Computed values

We ran r²SCAN and r²SCAN+rVV10 on Sr4OI6 in P63mc (remark: signs depend on the cell's orientation) and found that its electrons' part of the Pockels coefficient (r51) is -0.28 pm/V, its electrons' part of the Pockels coefficient (r13) is -0.28 pm/V and its electrons' part of the Pockels coefficient (r33) is 0.24 pm/V.
We ran DFT (r2SCAN) on Pd2PtAl3 in P4/mmm and found that its states at the Fermi level per eV per atom of its element (Pd 4d) is 0.19, its states at the Fermi level per eV per atom of its element (Pt 5d) is 0.27 and its states at the Fermi level per eV per atom of its element (Al 3p) is 0.27.
We ran r²SCAN+rVV10 on Ba3Sb2S4Te2 in R-3m and found that its mean electron mass is 0.23 m_e.
When TiAc2N3H in Immm is calculated with r²SCAN shifted to the HSE06 gap, the computed onset above band gap is 0.01 eV, the onset of direct absorption at 10 per μm is 1.94 eV, the direct absorption at 589 nm is 13 per μm and the efficiency of an ideal solar cell 0.5 μm thick by direct absorption is 22.6 %.
When BaSO3 in Pm is calculated with DFT (r2SCAN), the refractive indices for light polarised (at θ = 9° from z and φ = 0° from x) is 1.695, the refractive indices for light polarised (at θ = 81° from z and φ = 180° from x) is 1.714 and the refractive indices for light polarised (along b) is 1.735.
We ran r²SCAN+rVV10 on Rb2PbPuS4 in P2/m and found that its nearest neighbours (Pu–S) is 2.67 Å, its nearest neighbours (Pb–S) is 2.95 Å and its nearest neighbours (Rb–S) is 3.24 Å.
When Cu2MgSiTe4 in I-42m is calculated with DFT (r2SCAN), the hole mass (harmonic mean over directions) is 0.295 m_e.
We ran DFT (r2SCAN) on the Hf-Zr-Ru-Rh compound HfZrRuRh in F-43m and found that its states at Fermi level with spin-orbit coupling is 0.77 per eV per atom and its cohesive energy with spin-orbit coupling is 6.54 eV/atom.
We ran DFT (r2SCAN) on VCoPt14 in P4/mmm and found that its states at the Fermi level per eV per atom of its element (V 3d) is 1.48, its states at the Fermi level per eV per atom of its element (Co 3d) is 0.59 and its states at the Fermi level per eV per atom of its element (Pt 5d) is 1.08.
We ran DFT (PBEsol) on AlCaGeH in P3m1 and found that its static permittivity is 23.
When NiK2Sr2O2S2 in I4/mmm is calculated with HISS, the volume is 20 Å³/atom.
We ran r²SCAN+rVV10 on Rb2CsBAs2 in C2/c and found that its volume is 35 Å³/atom.
When Au (+3% uniaxial strain along [110]) is calculated with AM05, the volume is 17 Å³/atom. In the lab, unstrained Au (Fm-3m) shows a volume of 16.96 Å³/atom (diffraction).
We ran SevenNet-0 (machine-learned potential) on Ac2SeH4 in R-3m and found that its energy of formation is -1.0 eV/atom.
We ran r²SCAN+U on TaNbV2O6 (tantalum niobium vanadium oxide) in R3 and found that its volume is 11 Å³/atom.
When WMoC (tungsten molybdenum carbide) in P-3m1 is calculated with r²SCAN+SOC, the density of states within about 0.2 eV of the Fermi level is 0.465 states/eV per atom.